Calculated properties

We ran DD-r2SCANH with spin-orbit coupling on monoclinic TeBr (space group C2/m) and found that its calculated bandgap is 1.28 eV.
We ran HSE06 hybrid DFT on RbIn2MoF8 (space group C2/m) and found that its calculated bandgap is 2.36 eV.
We ran r2SCAN meta-GGA on monoclinic V₃Fe₃Sn₄ (space group Cm) and found that its calculated bandgap is 0.00 eV.
When orthorhombic Ag₃AsSe₄ (space group Pmn2₁) is calculated with TASK, the calculated bandgap is 0.76 eV.
When tetragonal NaTaO₃ (space group P4/mbm) is calculated with HSE06 hybrid DFT, the calculated bandgap is 3.79 eV. In experiments on NaTaO3 (phase not stated), the band gap is 4.0 eV (powder, NiO-loaded photocatalyst).
We ran rSCAN on tetragonal SnSe₂ (space group I4/mcm) and found that its calculated bandgap is 0.00 eV. Experiment gives SnSe2 (P-3m1) a band gap of 1.21 eV (300 K, piezoreflectance).
When cubic CaSiO3 perovskite (space group Pm-3m) (+1.5% biaxial strain in the (110) plane) is calculated with HSE06 hybrid DFT, the calculated bandgap is 5.47 eV.
We ran HSE06 hybrid DFT on Ag5IO6 (space group R-3c) and found that its calculated bandgap is 1.12 eV. When it is measured, the band gap is 1.4 eV (optical).